{"compound": "YMgGe", "space_group": "No. 139", "method": "r²SCAN", "K0 [GPa]": 71}
{"compound": "YRuRhP2", "space_group": "No. 119", "method": "r²SCAN", "plasma frequency ωp [eV]": 4.42, "root-mean-square Fermi velocity [×10⁵ m/s]": 5.63, "ρ0λ product [×10⁻¹⁶ Ω m²]": 14.8, "ωp,min [eV]": 3.77, "ħω_p (max) [eV]": 5.50, "figure of merit ρλ along the optimal transport axis [×10⁻¹⁶ Ω m²]": 10.4}
{"compound": "Y5Hf3N8", "space_group": "No. 166", "method": "r²SCAN", "misfit strain for the best symmetry-preserving match to 4H-SiC(0001) [%]": 7.8, "minimum matching area on 4H-SiC(0001) within 2% lattice mismatch [Å²]": 156, "lattice mismatch strain on 4H-SiC(0001) (best simple match that preserves symmetry) [%]": 7.8, "strain ε of the best simple epitaxial fit to 4H-SiC(0001) [%]": 7.8}
{"compound": "Y11Co4Al9", "space_group": "No. 65", "method": "r²SCAN", "mean Bader atomic volume of yttrium [Å^3]": 17.0, "mean Bader atomic volume of cobalt [Å^3]": 22.0, "mean Bader atomic volume of aluminum [Å^3]": 27.2}
{"compound": "TiIrSi2", "space_group": "No. 26", "method": "HSE06", "ΔEf [eV atom⁻¹]": -0.61}
{"compound": "ReB2", "space_group": "No. 166", "method": "r²SCAN", "V/N [Å³ per atom]": 9.1, "lab value": "ReB2 (P63/mmc): volume = 9.08 Å³/atom (diffraction)"}
{"compound": "In2AlGaSe4", "space_group": "No. 1", "system": "under biaxial strain of -0.8% in the (001) plane", "method": "GGA-PBEsol", "lowest optical-branch frequency at the BZ center (negative for an imaginary mode) [cm-1]": 14.04}
{"compound": "Sr5As3F", "space_group": "I4/mcm", "method": "r²SCAN+rVV10", "occupation n_4s per As atom": 1.8, "DOS-weighted average of E − E_VBM over occupied As 4s states [eV]": -9.47, "occupation n_4p per As atom": 4.9, "DOS-weighted average of E − E_VBM over occupied As 4p states [eV]": -1.44, "occupation n_2p per F atom": 5.7, "DOS-weighted average of E − E_VBM over occupied F 2p states [eV]": -7.22}
{"compound": "Zr3Zn5", "space_group": "No. 65", "method": "r²SCAN", "average interband contribution to Im(ε) in the 800–2500 nm range": 31}
{"compound": "Ra2NpN3", "space_group": "No. 67", "method": "r²SCAN", "Np spin moment magnitude (with SOC) [μ_B]": 1.24}
{"compound": "Na2ErWO4(PO4)", "space_group": "No. 73", "method": "r²SCAN shifted to the HSE06 gap", "refractive index for 589 nm light polarised parallel to the a-axis": 1.71, "refractive index along the b axis at 589 nm": 1.75, "refractive index for 589 nm light polarised parallel to the c-axis": 1.72}
{"compound": "LaZn2Ga4", "space_group": "No. 65", "method": "r²SCAN", "avg. Bader charge (La) [e]": 1.48, "avg. Bader charge (Zn) [e]": -0.27, "avg. Bader charge (Ga) [e]": -0.23}
{"compound": "Zr4IrPd", "space_group": "No. 65", "method": "r²SCAN", "reflectance at a wavelength of 450 nm [%]": 55, "reflectance at a wavelength of 550 nm [%]": 58, "reflectance at a wavelength of 633 nm [%]": 60, "reflectance at a wavelength of 650 nm [%]": 61}
{"compound": "La3SbN2", "space_group": "Pmmn", "system": "holes", "method": "r²SCAN + spin-orbit coupling", "remark": "The undoped crystal's own electrons and holes change the coefficient by 10 μV/K or more up to 10¹⁸ per cm³ at 300 K, up to 10¹⁹ at 600 K and up to 10²⁰ at 900 K, and the second set's often at heavier doping and lower temperature too. Those values hang on the gap, and on giving electrons and holes the same relaxation time. r2SCAN usually makes a gap too narrow. HSE06 gives these bands a gap of 0.25 eV", "thermopower S with 1e+18 carriers/cm³ at 900 K [uV/K]": 30, "thermopower S with 1e+19 carriers/cm³ at 900 K [uV/K]": 84, "thermopower S with 1e+20 carriers/cm³ at 900 K [uV/K]": 166, "thermopower S with 1e+21 carriers/cm³ at 900 K [uV/K]": 33}
{"compound": "AlN", "system": "diffusion of the C_N-V_N complex, 2+ charge state", "method": "r²SCAN", "Em in the (0 0 1) plane [eV]": 3.42, "highest saddle-point energy for solute jumps [eV]": 2.09, "upper-bound estimate of the three-dimensional migration energy barrier [eV]": 3.56}
{"compound": "BaHfSi3O9", "space_group": "No. 188", "method": "r²SCAN", "K/μ": 2.08, "longitudinal wave velocity [km s⁻¹]": 6.36, "transverse sound velocity [km s⁻¹]": 3.45, "Debye sound velocity vD [km s⁻¹]": 3.85, "Debye temperature [K]": 473, "κL,min [W/mK]": 1.3}